DFT-PBEsol predicts that cubic Zr4C3N (#221) has a compression modulus of 245 GPa.
DFT-PBE predicts that monoclinic Ta3NbP4 (#5) has a compression modulus of 202 GPa.
DFT-r2SCAN gives NaO2 (Immm) a compression modulus of 36 GPa.
DFT-PBEsol gives rhombohedral Zr2NbB6 (#166) a compression modulus of 267 GPa.
DFT-r2SCAN gives tetragonal YBeSi (#119) a compression modulus of 97 GPa.
DFT-r2SCAN predicts that rhombohedral Li2TiWO6 (#146) has a compression modulus of 123 GPa.
As measured, GaSb (F-43m) has a bulk modulus of 57 GPa (zincblende). DFT-PBEsol predicts that GaSb has a compression modulus of 51 GPa.
DFT-PBEsol predicts that AgCuIn2 (P-3m1) has a compression modulus of 77 GPa.
DFT-r2SCAN predicts that trigonal TaMoN (#156) has a compression modulus of 285 GPa.
DFT-r2SCAN predicts that monoclinic CoPd3Sn4 (#6) has a compression modulus of 102 GPa.
r2SCAN+rVV10 predicts that rhombohedral K3Au3Sb2 (#166) has a compression modulus of 25 GPa.
DFT-PBEsol predicts that cubic Mg4Ag3PdSb4 (#215) has a compression modulus of 72 GPa.
DFT-r2SCAN gives orthorhombic K2PdTeO5 (#74) a compression modulus of 94 GPa.
r2SCAN+rVV10 gives trigonal RbCo2TeO6 (#149) a compression modulus of 66 GPa.
As measured, RuAl (Pm-3m) has a bulk modulus of 208 GPa (polycrystal, experimental column of Table 8). PET-OMAD-S (machine-learned potential) gives hexagonal RuAl (#194) a compression modulus of 177 GPa.
DFT-r2SCAN gives cubic UIn3 (#221) (nonmagnetic calculation) a compression modulus of 80 GPa.
r2SCAN+rVV10 gives trigonal CaBePCl (#164) a compression modulus of 37 GPa.
DFT-PBE predicts that HoTa4C5 (R-3m) has a compression modulus of 276 GPa.
DFT-PBEsol predicts that rhombohedral NaInO2 (#166) (+3.6% isotropic strain within the (0001) plane) has a compression modulus of 79 GPa.
DFT-PBE gives hexagonal TaMnSi (#189) (nonmagnetic calculation) a compression modulus of 231 GPa.
DFT-PBEsol gives MoPt2-type VPt2 (Immm) a compression modulus of 282 GPa.
Measurements on unstrained SrS (Fm-3m) find a bulk modulus of 58 GPa. DFT-PBEsol predicts that NaCl-type SrS (+0.75% isotropic strain within the (001) plane) has a compression modulus of 50 GPa.
PET-OMat-S (machine-learned potential) gives tetragonal AgMo3 (#123) a compression modulus of 160 GPa.
Measurements on CdS (hexagonal, P63mc) find a bulk modulus of 59 GPa (293 K, polycrystal average from single-crystal data). PBE+D3(BJ) predicts that cubic CdS (#216) has a compression modulus of 59 GPa.
DFT-r2SCAN predicts that Ti2Bi (I4/mmm) has a compression modulus of 75 GPa.
DFT-PBEsol gives Al2AsSb (P-4m2) (+1% biaxial strain in the (001) plane) a compression modulus of 59 GPa.
DFT-r2SCAN predicts that rhombohedral IrZn (#166) has a compression modulus of 233 GPa.
DFT-r2SCAN predicts that B20 ReSi has a compression modulus of 266 GPa.
DFT-r2SCAN predicts that tetragonal RuCuAl2 (#123) has a compression modulus of 173 GPa.
DFT-PBEsol gives monoclinic Sn2Si3GeN8 (#6) a compression modulus of 143 GPa.
PET-OMAD-S (machine-learned potential) predicts that cubic Nb3W (#225) has a compression modulus of 176 GPa.
DFT-r2SCAN predicts that LaNiZn (P-62m) has a compression modulus of 74 GPa.